Simulation summary

formula; symmetry; case; functional; result; measured
Ba3P2Se8; P21/c; -; HSE06; "theoretical smallest direct band-gap energy E_g,dir 2.04 eV; theoretical E_g (with SOC) 2.04 eV"; -
Sr2HgI4; R-3m; -; r2SCAN+rVV10; electron mass m* in the basal (ab) plane 0.56 m_0; -
RuPSe; P21/c; Se-site F; r2SCAN with HSE06 band edges; "(+/0) level relative to the valence band maximum 0.32 eV; (+/0) level's depth below the conduction band minimum 0.50 eV; (0/−) level relative to the valence band maximum 0.67 eV; (0/−) level's depth below the conduction band minimum 0.15 eV"; -
PdNF; P-1; -; r2SCAN+rVV10; "Pd 4d partial density of states at the Fermi level per eV per Pd atom 0.62; N 2p partial density of states at the Fermi level per eV per N atom 0.026; F 2p partial density of states at the Fermi level per eV per F atom 0.10"; -
GaS on HfSSe; -; -; r2SCAN+rVV10; "interlayer adhesion energy 13.32 meV/Å^2; van der Waals gap 3.454 Å; dipole-induced potential step at the interface -0.075 eV"; -
Co5Ir3; Cmmm; -; r2SCAN; "μ_0M_s 1.47 T; DOS spin polarization at E_F -52 %"; -
tetragonal Na3PS4; P-421c; -; rev-vdW-DF2; theoretical smallest direct band-gap energy E_g,dir 2.12 eV; band gap 4.05 eV (powder, UV-vis diffuse reflectance)
HfRh4; I4/m; -; r2SCAN; "C11 365 GPa; C12 160 GPa; C13 192 GPa; C33 332 GPa; C44 145 GPa; C66 114 GPa"; -
CsIrF6; P-1; -; r2SCAN; "ΔE_hull 0.0 meV/atom; cohesive energy of the solid 3.80 eV atom⁻¹; theoretical density 5.15 g/cm3; ΔE_f with SOC -2.192 eV atom⁻¹"; -
magnesium oxide; Fm-3m; N–H defect pair (N_O–H_i); HSE06; "binding energy (N_O (q = 0) + H_i (q = +1) -> (N_O–H_i) (q = +1), energy released on pairing) 0.88 eV; binding energy (N_O (q = -1) + H_i (q = +1) -> (N_O–H_i) (q = 0), energy released on pairing) 2.55 eV; binding energy (N_O (q = -1) + H_i (q = -1) -> (N_O–H_i) (q = -2), energy released on pairing) -0.33 eV"; -
ordered Ga0.625Al0.375Se0.625S0.375; P3m1; S-site I (site 2 of 3), 16.7% I; rev-vdW-DF2; theoretical highest occupied to lowest unoccupied eigenvalue gap 0.000 eV; -
LaPrCu2O2S2; P4mm; -; r2SCAN; "density-of-states mass of conduction electrons 0.86 m_0; effective density of states in the conduction band at room temperature 2e+19 per cm³; ΔE to next CB 0.06 eV; effective hole mass 1.3 m_0; hole DOS mass m_dh 2.7 m_0; effective DOS N_v (T = 300 K) 1.1e+20 per cm³"; -